Crystal	Symmetry	Case	Functional	Remark	Result	experimental value
MgZnPtO4	Imma	(001) surface plane, Pt2O4 termination above Zn, from the bulk band edges	HSE	-	surface EA 4.07 eV	-
NiMnO(BO3)	Pc	-	r²SCAN+U	-	first-order pressure coefficient of the electronic gap -1.8 meV/GPa; calculated bandgap volume deformation potential α_V 0.28 eV; calculated change in the smallest direct energy gap per unit volumetric strain -0.44 eV; volume dependence of the magnetic moment, ∂ln m/∂ln V 0.19; B 155 GPa	-
MoNi4Pd	F-43m	-	r²SCAN	-	average spin moment per Ni atom including induced moments 0.27 Bohr magnetons	-
cubic BaNbO3	-	-	r²SCAN	-	average imaginary part of the interband relative permittivity (800–2500 nm) 0.25	-
MgZnSn2Sb4	I-4	superlattice period 1 + 1	r²SCAN	-	atomic volume 33.1 Å³ per atom	-
Rb2TbHoTe4	P2/m	-	r²SCAN+rVV10	4f levels left out	energy above hull (E_hull) 0.0 meV/atom; ρ 5.70 g/cm³; formation enthalpy with spin-orbit coupling -1.635 eV/atom	-
TiGaBr6	R-3	-	GGA-PBEsol	-	DOS within ~0.2 eV of E_F 0.308 states/eV per atom; Hill shear modulus 19.96 GPa; Young's modulus (Voigt–Reuss–Hill average) 47.71 GPa; elastic modulus C11 45.91 GPa; elastic modulus C12 7.79 GPa; elastic modulus C13 17.89 GPa	-
Ba2Na4Sn2SeS5Te2	Cm	-	HSE	-	calculated E_gap 2.88 eV	-
PbMgS2	C2/m	-	HISS+SOC	-	calculated E_gap 1.28 eV	-
TeO3	Pnma	600 K	r²SCAN	-	frequency at which the normalised accumulated lattice thermal conductivity for 100 nm crystallites reaches 50% 121 cm-1; frequency at which the normalised accumulated lattice thermal conductivity for 100 nm crystallites reaches 90% 215 cm-1	-
BaSb2O4	C2/m	-	r²SCAN and r²SCAN+rVV10	-	highest polar longitudinal optical phonon frequency 740 cm-1	-
SrMg2Al	Cmcm	-	r²SCAN	-	single-crystal elastic constant C44 17.0 GPa; single-crystal elastic constant C55 42.1 GPa; single-crystal elastic constant C66 25.1 GPa	-
monolayer MoSSe (Se side down) supported on Ti(10-11)	-	-	r²SCAN+rVV10	the sheet didn't stay whole	W_ad (unrelaxed) 2.569 J/m2; vertical separation d_z at the interface 1.923 Å; contact work function 4.049 eV; vacuum-level shift ΔE_vac upon sheet adsorption 1.157 eV	-
YCo2RhSi2	Imma	-	r²SCAN	-	average Bader charge of Y 1.75 e; average Bader charge of Co -0.60 e; average Bader charge of Rh -1.09 e; average Bader charge of Si 0.27 e	-
CeCmV2O8	I-4m2	-	r²SCAN+U shifted to the HSE06 gap	-	long-wavelength refractive index 2.06; electronic contribution to the dielectric constant 4.24; index of refraction n for 589 nm light 2.11; long-wavelength birefringence 0.217; birefringence at 589 nm 0.191; optical absorption edge at 1 μm⁻¹ (direct transitions only) 1.87 eV	-
hexagonal WN(10-10) on a monoclinic As2Te3(100) substrate	-	-	r²SCAN+rVV10	-	minimum distance across the interface d_min 3.09 Å; interface dipole 0.31 eV	-
CuMn2(PO4)2	P-1	-	r²SCAN+U shifted to the HSE06 gap	-	long-wavelength refractive index 1.78; electronic contribution to the dielectric constant 3.18; index of refraction n for 589 nm light 1.86; long-wavelength birefringence 0.193; birefringence at 589 nm 0.293; V_d 7.9	-
BaSr2(AsO4)2	R-3m	-	r²SCAN	has imaginary modes	electronic contribution to the dielectric constant 3.21; optical refractive index 1.79; double refraction 0.011; below-gap reflectance 0.081; electronic polarizability α_e 19.0 Å³ per formula unit; highest polar longitudinal optical phonon frequency 886 cm-1	-
CaRu2O6	Pnma	-	r²SCAN	-	energy above hull (E_hull) 0.0 meV/atom; atomisation energy per atom 5.18 eV/atom; ρ 5.38 g/cm³	-
URuH5	Immm	-	r²SCAN	-	formation enthalpy -0.32 eV/atom	-
Ca6HfO8	Fm-3m	-	a hybrid's calculation of manganese's light (HSE06 ΔSCF on r²SCAN+U's structure, scaled to measurement)	-	emission energy E_em of Mn²⁺ 2.106 eV	-
rutile HfO2	P42/mnm	temperature: 300, grain: 20	Boltzmann equation in PET-MAD, on a structure that the potential relaxed and DFT didn't	-	κ_C/(κ_P + κ_C) at room temperature (phonon BTE, ML potential) 1.00 %; four-phonon scattering rate normalized to the total rate for heat-carrying phonons at room temperature (BTE with MLP force constants) 4.0 %; MLIP-BTE mean free path Λ_50 at 50% thermal conductivity accumulation at room temperature 41.4 nm; phonon thermal conductivity along a at room temperature from the BTE with MLIP force constants 22.00 W/(m·K); lattice contribution to the thermal conductivity along b at room temperature (Boltzmann transport, ML interatomic potential) 22.00 W/(m·K); lattice thermal conductivity κ_L in the c direction at room temperature from the phonon BTE with a machine learning interatomic potential 31.28 W/(m·K)	HfO2 (phase not stated): thermal conductivity = 1.67 W/(m K) (311 K), thermal conductivity = 1.73 W/(m K) (ceramic)
Ba2ZnMoN4	Pmmn	-	r²SCAN	-	principal component of the electric field gradient at the barium site 24.8 ×10²¹ V/m²; EFG asymmetry parameter η at the Ba site 0.26; magnitude of e²qQ/h at the Ba site 142 MHz; highest zero-field quadrupole resonance frequency of the Ba nuclei 71.7 MHz; principal component of the electric field gradient at the zinc site -1.65 ×10²¹ V/m²; EFG asymmetry parameter η at the Zn site 0.03	-
alpha-Al2O3	R-3c	interstitial Ru	HSE	further charges may be stable	triple donor level (+3/+2) above E_v 1.70 eV; triple donor level (+3/+2) below E_c 6.40 eV; double donor level (+2/+1) above E_v 5.42 eV; double donor level (+2/+1) below E_c 2.67 eV	-